{"compound": "P2S3", "space_group": "Pmn21", "system": "at 300 K", "method": "r2SCAN+rVV10", "lattice thermal conductivity [W m-1 K-1]": 4.2, "κ_L (isotopically pure) [W m-1 K-1]": 4.2, "lattice thermal conductivity at a grain size of 100 nm [W m-1 K-1]": 3.4, "lattice thermal diffusivity [mm²/s]": 2.9, "isochoric heat capacity Cv [MJ/(m³ K)]": 1.42, "heat-capacity-weighted anharmonic phonon linewidth as a percentage of frequency": 1.2}
{"compound": "In5AgS8", "space_group": "P-42m, #111", "system": "at 300 kelvin", "method": "r2SCAN+rVV10", "lattice thermal conductivity [W m-1 K-1]": 2.3, "κ_L (isotopically pure) [W m-1 K-1]": 2.3, "lattice thermal conductivity at a grain size of 100 nm [W m-1 K-1]": 1.6, "lattice thermal diffusivity [mm²/s]": 1.5, "isochoric heat capacity Cv [MJ/(m³ K)]": 1.51, "heat-capacity-weighted anharmonic phonon linewidth as a percentage of frequency": 2.4, "experiment": "In5AgS8 (alloy, Fd-3m): thermal conductivity = 2.6 W/(m K) (300 K, absolute steady-state method)"}
{"compound": "MgRbP", "space_group": "P4/nmm, #129", "system": "at 300 kelvin", "method": "r2SCAN+rVV10", "a-axis lattice thermal conductivity [W m-1 K-1]": 5.2, "lattice thermal conductivity along the b axis [W m-1 K-1]": 5.2, "κ_L,c [W m-1 K-1]": 1.7}
{"compound": "PtCu2Ho2Ba3O10", "space_group": "C2/m, #12", "system": "at 300 kelvin", "method": "r2SCAN meta-GGA", "a-axis lattice thermal conductivity [W m-1 K-1]": 3.7, "lattice thermal conductivity along the b axis [W m-1 K-1]": 4.2, "κ_L,c [W m-1 K-1]": 3.9}
{"compound": "FeNiSe4", "space_group": "P21/c, #14", "system": "at 300 kelvin", "method": "r2SCAN meta-GGA", "lattice thermal conductivity [W m-1 K-1]": 11, "κ_L (isotopically pure) [W m-1 K-1]": 12, "lattice thermal conductivity at a grain size of 100 nm [W m-1 K-1]": 7.8, "lattice thermal diffusivity [mm²/s]": 4.9, "isochoric heat capacity Cv [MJ/(m³ K)]": 2.25, "heat-capacity-weighted anharmonic phonon linewidth as a percentage of frequency": 0.40}
{"compound": "MgV(CO3)2", "space_group": "R-3", "system": "at 600 K", "method": "r2SCAN+U", "lattice thermal conductivity [W m-1 K-1]": 8.0, "κ_L (isotopically pure) [W m-1 K-1]": 8.0, "lattice thermal conductivity at a grain size of 100 nm [W m-1 K-1]": 6.7, "lattice thermal diffusivity [mm²/s]": 2.2, "isochoric heat capacity Cv [MJ/(m³ K)]": 3.55, "heat-capacity-weighted anharmonic phonon linewidth as a percentage of frequency": 2.2}
{"compound": "La6NiGe2S14", "space_group": "P3", "system": "at 300 K", "method": "r2SCAN meta-GGA", "a-axis lattice thermal conductivity [W m-1 K-1]": 1.4, "lattice thermal conductivity along the b axis [W m-1 K-1]": 1.4, "κ_L,c [W m-1 K-1]": 1.9}
{"compound": "ordered BeTe0.5Se0.5", "space_group": "P-4m2, #115", "system": "at 600 kelvin", "method": "r2SCAN meta-GGA", "lattice thermal conductivity [W m-1 K-1]": 21, "κ_L (isotopically pure) [W m-1 K-1]": 24, "lattice thermal conductivity at a grain size of 100 nm [W m-1 K-1]": 12, "lattice thermal diffusivity [mm²/s]": 11, "isochoric heat capacity Cv [MJ/(m³ K)]": 1.97, "heat-capacity-weighted anharmonic phonon linewidth as a percentage of frequency": 1.0}
{"compound": "HgWO4", "space_group": "C2/c", "system": "at 300 K", "method": "r2SCAN meta-GGA", "a-axis lattice thermal conductivity [W m-1 K-1]": 4.4, "lattice thermal conductivity along the b axis [W m-1 K-1]": 1.6, "κ_L,c [W m-1 K-1]": 3.7}
{"compound": "Ba3V2O18P4", "space_group": "P-1, #2", "system": "at 300 kelvin", "method": "r2SCAN meta-GGA", "a-axis lattice thermal conductivity [W m-1 K-1]": 1.5, "lattice thermal conductivity along the b axis [W m-1 K-1]": 0.90, "κ_L,c [W m-1 K-1]": 0.87}
{"compound": "ZnLa2BaS5", "space_group": "I4/mcm, #140", "system": "at 600 kelvin", "method": "r2SCAN meta-GGA", "a-axis lattice thermal conductivity [W m-1 K-1]": 0.81, "lattice thermal conductivity along the b axis [W m-1 K-1]": 0.81, "κ_L,c [W m-1 K-1]": 0.81}
{"compound": "Be3ZnSe4", "space_group": "P-43m, #215", "system": "at 300 kelvin", "method": "r2SCAN meta-GGA", "lattice thermal conductivity [W m-1 K-1]": 29, "κ_L (isotopically pure) [W m-1 K-1]": 33, "lattice thermal conductivity at a grain size of 100 nm [W m-1 K-1]": 11, "lattice thermal diffusivity [mm²/s]": 15, "isochoric heat capacity Cv [MJ/(m³ K)]": 1.88, "heat-capacity-weighted anharmonic phonon linewidth as a percentage of frequency": 0.50}
{"compound": "double perovskite Ti2MnCaO6", "space_group": "P42mc, #105", "system": "at 600 kelvin", "method": "r2SCAN+U", "lattice thermal conductivity [W m-1 K-1]": 2.6, "κ_L (isotopically pure) [W m-1 K-1]": 2.6, "lattice thermal conductivity at a grain size of 100 nm [W m-1 K-1]": 2.4, "lattice thermal diffusivity [mm²/s]": 0.72, "isochoric heat capacity Cv [MJ/(m³ K)]": 3.57, "heat-capacity-weighted anharmonic phonon linewidth as a percentage of frequency": 7.6}
{"compound": "CdSiP2", "space_group": "I-42d", "system": "at 300 K", "method": "r2SCAN meta-GGA", "a-axis lattice thermal conductivity [W m-1 K-1]": 13, "lattice thermal conductivity along the b axis [W m-1 K-1]": 13, "κ_L,c [W m-1 K-1]": 12, "experiment": "thermal conductivity = 13.6 W/(m K) (chalcopyrite, single crystal)"}
{"compound": "Mn4Ta2O9", "space_group": "P-3c1", "system": "at 600 K", "method": "r2SCAN+U", "a-axis lattice thermal conductivity [W m-1 K-1]": 2.2, "lattice thermal conductivity along the b axis [W m-1 K-1]": 2.2, "κ_L,c [W m-1 K-1]": 2.4}
{"compound": "AgLaSe2", "space_group": "P21/c, #14", "system": "at 300 kelvin", "method": "r2SCAN+rVV10", "lattice thermal conductivity [W m-1 K-1]": 0.88, "κ_L (isotopically pure) [W m-1 K-1]": 0.88, "lattice thermal conductivity at a grain size of 100 nm [W m-1 K-1]": 0.72, "lattice thermal diffusivity [mm²/s]": 0.55, "isochoric heat capacity Cv [MJ/(m³ K)]": 1.61, "heat-capacity-weighted anharmonic phonon linewidth as a percentage of frequency": 4.4}
{"compound": "La4O4S3", "space_group": "Amm2", "system": "at 600 K", "method": "r2SCAN meta-GGA", "a-axis lattice thermal conductivity [W m-1 K-1]": 3.2, "lattice thermal conductivity along the b axis [W m-1 K-1]": 3.8, "κ_L,c [W m-1 K-1]": 1.8}
{"compound": "α-Nb2C", "space_group": "Pnma, #62", "system": "at 600 kelvin", "method": "r2SCAN meta-GGA", "remark": "metallic, and in good metals electrons carry most of the heat; by r2SCAN, their part is 20 W/(m K) at 300 K; the lattice part leaves out scattering by electrons, so may be too high", "lattice thermal conductivity [W m-1 K-1]": 41, "κ_L (isotopically pure) [W m-1 K-1]": 41, "lattice thermal conductivity at a grain size of 100 nm [W m-1 K-1]": 24, "lattice thermal diffusivity [mm²/s]": 15, "isochoric heat capacity Cv [MJ/(m³ K)]": 2.75, "heat-capacity-weighted anharmonic phonon linewidth as a percentage of frequency": 0.28}
{"compound": "K2GeAs2", "space_group": "Ibam, #72", "system": "at 300 kelvin", "method": "r2SCAN+rVV10", "a-axis lattice thermal conductivity [W m-1 K-1]": 1.1, "lattice thermal conductivity along the b axis [W m-1 K-1]": 0.87, "κ_L,c [W m-1 K-1]": 2.5}
{"compound": "Cu2HgSnTe2S2", "space_group": "C2", "system": "at 300 K", "method": "r2SCAN+rVV10", "a-axis lattice thermal conductivity [W m-1 K-1]": 1.5, "lattice thermal conductivity along the b axis [W m-1 K-1]": 1.6, "κ_L,c [W m-1 K-1]": 1.7}
{"compound": "Sc6SeO12", "space_group": "R-3, #148", "system": "at 300 kelvin", "method": "r2SCAN meta-GGA", "lattice thermal conductivity [W m-1 K-1]": 6.5, "κ_L (isotopically pure) [W m-1 K-1]": 6.5, "lattice thermal conductivity at a grain size of 100 nm [W m-1 K-1]": 4.6, "lattice thermal diffusivity [mm²/s]": 2.3, "isochoric heat capacity Cv [MJ/(m³ K)]": 2.79, "heat-capacity-weighted anharmonic phonon linewidth as a percentage of frequency": 2.0}
{"compound": "Ga2VMoO6", "space_group": "C2/c", "system": "at 600 K", "method": "r2SCAN+U", "lattice thermal conductivity [W m-1 K-1]": 6.0, "κ_L (isotopically pure) [W m-1 K-1]": 6.0, "lattice thermal conductivity at a grain size of 100 nm [W m-1 K-1]": 4.2, "lattice thermal diffusivity [mm²/s]": 1.9, "isochoric heat capacity Cv [MJ/(m³ K)]": 3.08, "heat-capacity-weighted anharmonic phonon linewidth as a percentage of frequency": 2.4}
{"compound": "perovskite IrCaO3", "system": "at 300 kelvin", "method": "r2SCAN meta-GGA", "a-axis lattice thermal conductivity [W m-1 K-1]": 9.4, "lattice thermal conductivity along the b axis [W m-1 K-1]": 8.5, "κ_L,c [W m-1 K-1]": 7.5}
{"compound": "PdCaBa3O6", "space_group": "R-3c, #167", "system": "at 300 kelvin", "method": "r2SCAN meta-GGA", "a-axis lattice thermal conductivity [W m-1 K-1]": 4.5, "lattice thermal conductivity along the b axis [W m-1 K-1]": 4.5, "κ_L,c [W m-1 K-1]": 7.0}